Cu3V2O8(111) slab [P21/c, no. 14], terminated by O (out of 3 O), with Cu, O, 2 O (out of 3 O) and V beneath by DFT-r2SCAN → out-of-plane displacement of outer oxygen atoms (positive away from the slab centre) -0.25 Å
BaInF5 [P21/c, no. 14] by DFT-r2SCAN → linear pressure coefficient of E_g 9.9 meV/GPa, calculated volume deformation potential of the band gap a_V -0.47 eV, calculated direct-gap volume deformation potential a_V -0.56 eV, bulk modulus 46.9 GPa
CaAg2Ga [Pnma, no. 62] by DFT-r2SCAN → ratio of the second-largest to the largest principal plasma energy 0.79, flat-surface absorptance averaged over the solar spectrum 36 %, light transmittance τ_v of a layer of thickness 200 nm under daylight illumination 0.00 %, plasmonic FOM (−Re ε/Im ε) at 555 nm 0.45, power reflection coefficient at 555 nm 62 %, difference in reflectivity between polarization directions at a wavelength of 555 nm 11 points
La2AuSb4 [P-4m2, no. 115] by DFT-PBEsol → heat of formation -0.85 eV/atom
PtSe2 on Bi2Te2Se by r2SCAN+rVV10 → interlayer adhesion energy 14.50 meV Å⁻², interface spacing 3.498 Å
TiTa3C2As2 [P3m1] by DFT-r2SCAN → nearest-neighbour bond length d(Ti–C) 2.19 Å, nearest-neighbour bond length d(Ta–C) 2.22 Å, nearest-neighbour bond length d(Ti–As) 2.62 Å, nearest-neighbour bond length d(Ta–As) 2.64 Å
gallium nitride (10-10) covered by VPd3 by r2SCAN with HSE06 band edges (remark: this method failed its lab check) → φ_Bn 0.91 eV, φ_Bp 2.24 eV
Nb5Te4 [I4/m, no. 87] by DFT-r2SCAN → cell volume per atom 22.2 Å³ per atom [observed: volume = 21.63 Å³/atom (diffraction)]
RbLaMnWO6 [P21] by r2SCAN+U → V_zz(W) -2.19 ×10²¹ V/m², EFG asymmetry parameter η at the W site 0.49
ordered CaZr0.5Ti0.5SiO5 [P-1, no. 2], temperature: 600 K by DFT-r2SCAN → lattice thermal conductivity (k_L) 2.2 W m⁻¹ K⁻¹, isotope-pure lattice thermal conductivity (LTC) 2.2 W m⁻¹ K⁻¹, κ_ph with boundary scattering for 100 nm grains 2.1 W m⁻¹ K⁻¹, phonon thermal diffusivity 0.73 mm²/s, C_V/V 3.07 MJ/(m³ K), heat-capacity-weighted mean anharmonic linewidth relative to frequency (%) 6.5
CuAlCl4 [P-42c, no. 112], aluminum-site vacancy by r2SCAN with HSE06 band edges → number of unpaired electrons per defect of charge -2 1, number of unpaired electrons per defect of charge -3 0.00
SrCoIn5 [P4/mmm, no. 123] by DFT-r2SCAN → cell volume per atom 23.9 Å³ per atom
SrCaMnF6 [P312, no. 149] by r2SCAN+U → cell volume per atom 15.6 Å³ per atom
ilmenite-type MnSnO3 by r2SCAN+U → linear pressure coefficient of E_g -1.0 meV/GPa, calculated volume deformation potential of the band gap a_V 0.16 eV, calculated direct-gap volume deformation potential a_V 0.15 eV, normalized volume derivative of the magnetic moment, (V/M)(dM/dV) 0.08, bulk modulus 155 GPa [observed: MnSnO3 (perovskite, Pnma): bulk modulus = 196 GPa (powder, isothermal, high-pressure phase, extrapolated to zero pressure, K' assumed 4, diamond anvil cell XRD)]
TlTmSe2 [R-3m, no. 166], temperature: 300 K by r2SCAN+rVV10 → upper cut-off frequency enclosing 50% of the integrated spectral thermal conductivity κ(ω) 40 cm-1, upper cut-off frequency enclosing 90% of the integrated spectral thermal conductivity κ(ω) 145 cm-1
rutile TiO2, palladium incorporated on the titanium sublattice by DD-RSH-CAM (remark: further charges may be stable) → ZPL of the conduction-band-to-defect transition (initial charge state 0) 2.04 eV, relaxation energy for electron capture in charge state 0 1.09 eV, mean phonon energy E_ph for capture of an electron by the 0 charge state 82 meV, Huang–Rhys factor S (lower bound, electron capture, q = 0) 13.2, classical electron capture barrier for charge state 0 0.21 eV, emission peak energy for radiative electron capture in charge state 0 0.95 eV
AlVNb2O8 [Cm, no. 8], antiferromagnetic order between adjacent (110) planes by TM → largest local magnetic moment (spin contribution) 1.682 μB
GaTiF5 [C2/c, no. 15] by r2SCAN+U → calculated band gap E_g 2.03 eV
Na2C2O4 [P21/c, no. 14] by DFT-r2SCAN → stiffness coefficient c11 52.3 GPa, stiffness coefficient c12 37.3 GPa, stiffness coefficient c13 24.4 GPa, stiffness coefficient c22 114 GPa, stiffness coefficient c23 24.5 GPa, stiffness coefficient c33 78.1 GPa
LuBrI2 [P21/m], on the lattice of LaBrI2 by r2SCAN+D3(BJ) → lowest q = 0 optical phonon frequency ν_opt (minus sign if imaginary) 23.54 cm-1, orientationally averaged electronic relative permittivity ε_r,∞ 4.818, isotropically averaged refractive index n(λ → ∞) 2.195
SrZn2WN4 [I-42m, no. 121] by DFT-r2SCAN → avg. on-site spring constant k of Sr 134 N/m, avg. on-site spring constant k of Zn 116 N/m, avg. on-site spring constant k of W 767 N/m, avg. on-site spring constant k of N 252 N/m
Bi3InSe6 [R3m] by r2SCAN+rVV10 → phonon mean-free-path at a normalised accumulated thermal conductivity of 0.5 at 300 K (Peierls–Boltzmann equation, r²SCAN) 15.3 nm, lattice contribution to the thermal conductivity at 300 K (directional average, single isotope per element, r2SCAN + BTE) 1.00 W m⁻¹ K⁻¹, proportion of heat-carrying phonon scattering due to four-phonon interactions in an r2SCAN BTE calculation at 300 K 10.8 %, maximum directional lattice thermal conductivity at 300 K from the Boltzmann transport equation with r2SCAN 1.29 W m⁻¹ K⁻¹
Sc2Au2Ga [P4/mbm, no. 127] by DFT-r2SCAN → compression modulus 106 GPa
Rb2CrBrCl3 [Aea2, no. 41] by r2SCAN+SOC → orbital magnetic moment of bromine with spins along c 0.000 μB